a hybrid's calculation of manganese's light (HSE06 ΔSCF on r2SCAN+U's structure, scaled to measurement) run on LiMgSbO4 (I-4) finished: Mn²⁺ emission energy = 2.45 eV
a hybrid's calculation of manganese's light (HSE06 ΔSCF on r2SCAN+U's structure, scaled to measurement) run on strontium tungstate (I4_1/amd) finished: Mn²⁺ emission energy = 2.31 eV
a hybrid's calculation of manganese's light (HSE06 ΔSCF on r2SCAN+U's structure, scaled to measurement) run on calcium tellurite (Pnma) finished: Mn²⁺ emission energy = 1.91 eV
a hybrid's calculation of manganese's light (HSE06 ΔSCF on r2SCAN+U's structure, scaled to measurement) run on Mg2PtO4 (magnesium platinum oxide) (I-42d), ion: Mn2+ finished: Mn²⁺ emission energy = 2.29 eV
a hybrid's calculation of manganese's light (HSE06 ΔSCF on r2SCAN+U's structure, scaled to measurement) run on potassium calcium chloride (Cmcm) finished: Mn²⁺ emission energy = 2.13 eV
a hybrid's calculation of manganese's light (HSE06 ΔSCF on r2SCAN+U's structure, scaled to measurement) run on CaZn2F6 (calcium zinc fluoride) (Pbcn), ion: Mn2+, site: Ca finished: Mn²⁺ emission energy = 2.315 eV
a hybrid's calculation of manganese's light (HSE06 ΔSCF on r2SCAN+U's structure, scaled to measurement) run on Ba2SrTeO6 (R-3) finished: Mn²⁺ emission energy = 2.385 eV
a hybrid's calculation of manganese's light (HSE06 ΔSCF on r2SCAN+U's structure, scaled to measurement) run on MgCdHfO4 (magnesium cadmium hafnium oxide) (P4_122) finished: Mn²⁺ emission energy = 1.7 eV